MgCdHg3S5 (R3m), -4.5% biaxial strain in the (10-10) plane by BEEF-vdW (remark: doubtful: the gap is so narrow that the bands may be crossed or inverted) => theoretical bandgap 0.1 eV
Ba2Au2SnP (P-6m2) by DFT (r2SCAN) => reflectance at 450 nm 37 %, reflectance at 550 nm 39 %, reflectance at 633 nm 45 %, reflectance at 650 nm 45 %
Cs3AcSc2Te6 (C2/m) by r2SCAN+rVV10 => ⟨q_Bader⟩(Cs) 0.75 e, ⟨q_Bader⟩(Sc) 1.73 e, ⟨q_Bader⟩(Ac) 1.90 e, ⟨q_Bader⟩(Te) -1.27 e
SmN (Fm-3m) by DFT (r2SCAN) => V/N 16 Å3/atom; vs expt.: volume 15.89 Å³/atom (diffraction)
Ta2CN (P4/mmm) by DFT (r2SCAN) => real part of the dielectric constant at a wavelength of 633 nm -24, Im(ε) at 633 nm 8.9
RhPd6Au (P4/mmm) by DFT (r2SCAN) => DOS at the Fermi level (SOC included) 1.11 per eV per atom
Ba2SrReO6 (R-3) by HLE16 => theoretical largest eigenvalue gap in the neighborhood of the Fermi level 1.689 eV, theoretical ε(lowest unoccupied) − ε(highest occupied) 0.000 eV
Ba6Bi2P (P2_1/c) by r2SCAN+rVV10 => V/N 46 Å3/atom
a-AlLaSiOxNy (Al:La:Si = 62:26:12, O:N = 83:17) by DFT (r2SCAN) (remark: a learned potential made the glass) => static k value 13.301
TaN (I41md) by HSE06+SOC => carrier concentration n = p in the undoped material at 600 K 2.5e+16 cm⁻³, carrier concentration n = p in the undoped material at 900 K 5.8e+17 cm⁻³
Na2CdGeO4 (I-4), (100) slab, 5.1 Å thick film by DFT-PBEsol => VBM depth below vacuum 5.0 eV
InAlVF6 (P312), (11-20) slab, F termination above F and F, from the bulk band edges by hybrid DFT (HSE06) => VBM depth below vacuum 5.3 eV
smithsonite (ZnCO3) (R-3c), interstitial H, in the growth that favours it most by r2SCAN with HSE06 band edges => defect formation energy of the +1 charge state for EF at the valence band edge -1.12 eV, defect formation energy of the -1 charge state for EF at the valence band edge 5.33 eV
BaCd(SO4)2 (C2/m) by DFT (r2SCAN) => electron effective mass along b 0.52 m₀, electron effective mass along a direction 2° from [10−1] 0.63 m₀, conduction-band effective mass along the [101] axis 0.67 m₀
Y2S (P6_3mc) by optB88-vdW (remark: doubtful: it includes the strain energy of another functional's geometry) => heat of formation -1.5 eV/atom
HgNO3I (Pnma), two-dimensional crystal, 2 layers thick by r2SCAN+D3(BJ) => cleaving energy 0.2 J m-2
Mg4Ir7Sb6 (Im-3m) by DFT (r2SCAN) => bare Drude plasma energy 2.45 eV, lowest plasmon energy 18.99 eV, solar absorptivity of the opaque material 53 %, luminous transmittance T_lum for a 10 nm thin film 23 %, average interband contribution to Im(ε) in the 800–2500 nm range 18
Y6P5Br (C2/m) by DFT (r2SCAN) => V/N 23 Å3/atom
Dy3BeCrS7 (P6_3) by r2SCAN and HSE06 (remark: signs depend on the cell's orientation) => piezoelectric coefficient e14 -0.05 C m⁻², piezoelectric coefficient e15 0.27 C m⁻², piezoelectric coefficient e31 -0.04 C m⁻², piezoelectric coefficient e33 -0.72 C m⁻²
MgEr on H-terminated diamond(001) by DFT (r2SCAN) => specific interfacial energy 1.03 J m-2
Ba3TeS2 (P-3m1) by GW (G₀W₀@r2SCAN) => theoretical bandgap 3.0 eV
Ba4GaSn3 (Pmm2) by DFT (r2SCAN) => number of electrons in occupied 5p states per Ba atom 6.0, occupied Ba 5p band center relative to the Fermi level -14.18 eV, number of electrons in occupied 4s states per Ga atom 1.5, occupied Ga 4s band center relative to the Fermi level -5.58 eV, number of electrons in occupied 4p states per Ga atom 2.7, occupied Ga 4p band center relative to the Fermi level -1.40 eV
C7H7ClO4 (P-1) by r2SCAN+rVV10 => ΔE_hull 173 meV atom⁻¹, cohesive energy 4.91 eV/atom, mass density 1.70 g/cc
ZrWSe3Te (P3m1), at 4 GPa by optB88-vdW => theoretical bandgap 0.0 eV